Computed values

According to r²SCAN+U, CrIrF6 (No. 148) has a C11 of 93.6 GPa, a C12 of 12.9 GPa, a C13 of 48.9 GPa, a C33 of 106 GPa, a C44 of 65.0 GPa and a C14 of -31.3 GPa.

According to HSE06 hybrid DFT, PbCeBr6 (No. 148) has a calculated energy gap of 1.99 eV.

At the r²SCAN+rVV10 level, CsAlThS4 (No. 11) shows an Al quadrupolar coupling constant CQ (absolute value) of 4.73 MHz, a maximum aluminum nuclear quadrupole resonance (NQR) frequency of 1.36 MHz, a Vzz(Th) of 33.1 ×10²¹ V/m², a Th-site field-gradient asymmetry parameter of 0.74, a Th quadrupolar coupling constant CQ (absolute value) of 2490 MHz and a maximum thorium nuclear quadrupole resonance (NQR) frequency of 687 MHz.

At the r2SCAN meta-GGA level, Na3LiZr2S6 (No. 12) shows a m*h,b of 0.64 mₑ, a hole effective mass along the a axis of 0.64 mₑ and an effective hole mass along the ab-plane normal of 5.6 mₑ.

According to WC, KLiWO4 (No. 82) (remark: doubtful) has a hole effective mass (harmonic mean over directions) of 6.088 mₑ.

According to r²SCAN+rVV10, CsHoCoSe3 (Cmcm) has a cell volume per atom of 28.9 Å³/atom.

According to r²SCAN shifted to the HSE06 gap, InGa7N8 (Cm) has a calculated absorption onset energy minus bandgap of 0.03 eV, an optical absorption edge at 10 μm⁻¹ (direct transitions only) of 3.77 eV, an absorption coefficient at 589 nm from direct transitions of 0.00 per μm and an ideal solar cell efficiency η (thickness L = 0.5 μm, direct absorption) of 8.3 %.

At the r²SCAN+rVV10 level, Ra2BiI (No. 166) shows a Vzz(I) of -4.86 ×10²¹ V/m², an I-site field-gradient asymmetry parameter of 0.00, an I quadrupolar coupling constant CQ (absolute value) of 80.8 MHz and a maximum iodine nuclear quadrupole resonance (NQR) frequency of 24.2 MHz.

At the r2SCAN meta-GGA level, Ru-99 Mossbauer data on MnRu2Ir5 (No. 139) shows an isomer shift at Ru nuclei with respect to a metallic Ru absorber of -0.09 mm/s, a quadrupole coupling eQV_zz at the Ru site of -0.06 mm/s, a Vzz(Ru) of -0.79 ×10²¹ V/m² and a Ru-site field-gradient asymmetry parameter of 0.00.

At the r2SCAN meta-GGA level, Fe–Y–B metallic glass (67 at.% Fe, 20 at.% Y and 13 at.% B) (remark: a learned potential made the glass) shows a ρ of 6.34 g cm⁻³.

In experiments on WSe2 (P63/mmc), the formation enthalpy is -190 kJ/mol (at 298 K). At the vdW-DF-cx level, 2H-WSe2 shows an E_f of -0.56 eV per atom.

At the r2SCAN meta-GGA level, Ca2ZnP2 (No. 14) shows an E above hull of 30 meV/atom, an atomization energy per atom of 3.61 eV per atom and a mass density of 3.14 g cm⁻³.